First-principles data

## beta-SrBr2 in Fm-3m, No. 225
GW (G0W0@LDA) results
calculated band gap: 6.13 eV

## Rb3Ca2F7 in I4/mmm, No. 139
DFT-HSE06 results
calculated band gap: 8.21 eV

## ZnAlBO4 in I-4, No. 82
DFT-HSE06 results
calculated band gap: 6.01 eV

## LiGdMg4Cu2 in Immm, No. 71
DFT-r2SCAN results
calculated band gap: 0.00 eV

## Zr5Al2C3 in R-3m, +1.6% biaxial strain in the (11-20) plane
DFT-PBE results
calculated band gap: 0.00 eV

## PF3 in Pnma, No. 62
DFT-HSE06 results
calculated band gap: 7.28 eV

## Na5BiO5 in C2/m, No. 12
DD-r²SCANH with spin-orbit coupling results
calculated band gap: 3.66 eV

## Os2HfSn in Fm-3m, No. 225
DFT-HSE06 results
calculated band gap: 1.04 eV

## wurtzite CdTe in P63mc, at 3 GPa
HSE06@PBE results
calculated band gap: 1.60 eV
experimental value: CdTe (P63mc): band gap = 1.47 eV (film, UV-Vis absorption)

## Rb2SeCl4 in P4/mmm, No. 123
r²SCAN+rVV10 results
calculated band gap: 1.99 eV

## Cd3Mn2O5 in C2/m
r²SCAN+U results
calculated band gap: 0.00 eV

## Sb(SeO3)F in P2_1/m, No. 11
DFT-HSE06 results
calculated band gap: 4.82 eV

## tetragonal ZrO2, biaxial ε∥ = +2%, (001) plane
GW (G0W0@PBE) results
calculated band gap: 5.08 eV
experimental value: unstrained ZrO2 (tetragonal, P42/nmc): band gap = 5.8 eV

## ordered Hf0.25Zr0.75S2 in Amm2, No. 38
HSE06@PBE results
calculated band gap: 1.93 eV

## Sc6Hg2B in P-3m1, No. 164
DFT-r2SCAN results
calculated band gap: 0.00 eV

## ThCoIn5 in P4/mmm, No. 123
DFT-PBE results
calculated band gap: 0.00 eV